compound & space group & system & theory & mean atomic volume [Å3/atom] & measured \\
\hline
tetragonal Y$_{2}$ScInN$_{4}$ (yttrium scandium indium nitride) & P4mm & - & PET-MAD-S 1.6 (machine-learned potential) & 13.4 & - \\
hexagonal Pd$_{2}$Ge & - & - & r2SCAN & 15.1 & - \\
monoclinic iron(III) hydrogen pyrophosphate & P2$_{1}$/c & - & r2SCAN+U & 11.3 & - \\
monoclinic InGa$_{3}$S$_{2}$Se$_{4}$ & Cm & - & PBEsol & 28.6 & - \\
hexagonal Sr$_{5}$V$_{3}$O$_{12}$(O$_{2}$) & P6$_{3}$/m & - & r2SCAN & 14.7 & - \\
bixbyite indium oxide & - & +1.5% biaxial strain parallel to (111) & PBEsol & 13.3 & unstrained In2O3 (Ia-3): volume = 12.94 Å³/atom (diffraction) \\
Nb6Mo5Ru & Immm & - & r2SCAN & 16.5 & - \\
orthorhombic CsGaAs$_{4}$ (cesium gallium arsenide) & Pnma & - & r2SCAN+rVV10 & 27.5 & - \\
rhombohedral ZrSn(BO$_{3}$)$_{2}$ & R-3 & - & r2SCAN & 12.2 & - \\
tetragonal Ba$_{3}$EuBr$_{4}$F$_{4}$ & P4mm & - & r2SCAN+rVV10 & 24.0 & - \\
orthorhombic RbSb (rubidium antimonide) & P2$_{1}$2$_{1}$2$_{1}$ & - & HSE06 & 43.8 & volume = 42.17 Å³/atom (diffraction) \\
AgZnGaS3 & I-42d & - & r2SCAN & 20.8 & - \\
AlInGa4P2Sb4 & Cm & - & PET-OMat-S (machine-learned potential) & 28.0 & - \\
LiSe2Sm & #166 & - & r2SCAN & 24.2 & - \\
tetragonal YPdPtSi$_{2}$ (yttrium palladium platinum silicide) & P4/nmm & - & r2SCAN & 17.1 & - \\
tetragonal TaW$_{7}$ intermetallic & P4/mmm & -1% biaxial strain parallel to (100) & EAM (force field) & 15.9 & - \\